Q: What does r²SCAN give for NaTl2BiF6 (Fm-3m)?
A: The net spin moment is 0.00 μB per atom.

Task: estimate the r²SCAN result for CoBe₂Al (I4/mmm).
Answer: net spin moment 0.00 μB per atom

Q: What does r²SCAN+rVV10 give for NaScF₃ (Cmcm)?
A: The net spin moment is 0.00 μB per atom.

Q: What does PBE give for Fe6SiP2 (P-62m)?
A: The net spin moment is 1.06 μB per atom.

Task: estimate the HSE06 result for NaIn(CO3)2 (Pbca).
Answer: net spin moment 0.00 μB per atom

Task: estimate the r²SCAN result for Ca₂Ti₃N₅ (R3̄m).
Answer: net spin moment 0.00 μB per atom

Task: estimate the PBE result for Li4CuAlS4 (P21/m).
Answer: net spin moment 0.00 μB per atom

Task: estimate the r²SCAN+U result for Cs₂AgCrCl₆ (P3̄m1).
Answer: net spin moment 0.00 μB per atom

Q: What does r²SCAN+rVV10 give for Hf(TeO₃)F₂ (P1̄)?
A: The net spin moment is 0.00 μB per atom.

Task: estimate the r²SCAN+U result for FeCl₂ (ferrous chloride) (Pnnm).
Answer: net spin moment 0.00 μB per atom
Experiment gives FeCl2 (R-3m) a saturation moment per atom of 1.467 μB (single crystal, in a saturating field, 4.2 K, saturation magnetisation above the metamagnetic transition).

Q: What does r²SCAN give for KIn(SeO3)2 (P-3)?
A: The net spin moment is 0.00 μB per atom.

Q: What does r²SCAN give for Na₄CdS₃ (Imm2)?
A: The net spin moment is 0.00 μB per atom.

Q: What does rev-vdW-DF2 give for C2H2Cl2 (P21/c)?
A: The net spin moment is 0.00 μB per atom.

Task: estimate the PBE result for Hg2CdF4 (R-3m).
Answer: net spin moment 0.00 μB per atom

Task: estimate the r²SCAN+U result for Ba4Fe3O10 (C2/m).
Answer: net spin moment 0.00 μB per atom

Q: What does HSE06 give for In₅Cr₃O₁₂ (I2₁3)?
A: The net spin moment is 0.45 μB per atom.